First-principles data

r²SCAN gives AgCu2Cl4 (I-4) a minimum optical phonon frequency ω_min at the Γ point (imaginary modes negative) of 41.99 cm-1.
r2SCAN shifted to the HSE06 gap predicts that Sm₂ReO₅ (P4/n) has a n_∞ of 2.33, an electronic part of the relative permittivity (ε_el) of 5.41, a refractive index n (λ = 589 nm) of 2.45, a Δn (long-wavelength limit) of 0.211, a double refraction for 589 nm light of 0.270 and an optical absorption edge at 1 μm⁻¹ (direct transitions only) of 2.53 eV.
r2SCAN with HSE06 band edges gives the Hᵢ defect in SrBe₃O₄ (P6̄2c) a (+/-) charge transition level above the VBM of 3.11 eV and a (+/-) charge transition level below the CBM of 2.61 eV.
r2SCAN+rVV10 shifted to the HSE06 gap gives FeB₁₂H₁₂ (P1̄) an optical absorption edge at 1 μm⁻¹ (direct transitions only) of 4.69 eV, a computed onset–gap separation (E_onset − E_gap) of 1.29 eV, an optical absorption edge at 10 μm⁻¹ (direct transitions only) of 4.73 eV, a direct optical absorption coefficient α at λ = 589 nm of 0.00 per μm and a η_max of an ideal 0.5 μm thick solar cell (direct transitions only) of 0.1 %.
r²SCAN gives Au (Fm-3m) a mean atomic volume of 17.5 A^3/atom. In experiments on Au (Fm-3m), the volume is 16.96 Å³/atom (diffraction).
r²SCAN gives Sr₂MgN₂ (Ibam) a computed energy gap of 1.40 eV.
r²SCAN predicts that Sc₃NiPd₂ (P3̄m1) has a mean net atomic charge of Sc from Bader analysis of 1.56 e, a mean net atomic charge of Ni from Bader analysis of -1.36 e and a mean net atomic charge of Pd from Bader analysis of -1.67 e.
r2SCAN+SOC predicts that FeCoSi₂ (Cm) has a Co orbital magnetic moment (spin quantization axis along b) of 0.010 μB.
r²SCAN gives TiTaSi (Fddd) a computed energy gap of 0.00 eV.
r2SCAN+rVV10 gives hexagonal Ba₄Ta₂O₉(101̄0) on top of cubic CdS(110) an interfacial work of separation of 0.63 J/m2, a d_min (film–substrate) of 2.17 Å and a dipole-induced potential shift at the interface of -2.00 eV.
r²SCAN gives PrRhZn (Pnma) a shear modulus of 31.0 GPa, a Young's modulus (Y) of 83.9 GPa, a Poisson's ratio of 0.35, a theoretical density of 8.46 g/cm³, a bulk modulus of 94.7 GPa and an A_U of 0.53.
PBEsol+DMFT predicts that the Ni_Fe defect in Cu₃FeS₄ (I4̄2m) (1 out of 4) has a maximum long-time d-shell magnetic moment in the paramagnetic phase of 1.700 μB and a max. instantaneous d moment of 2.365 μB.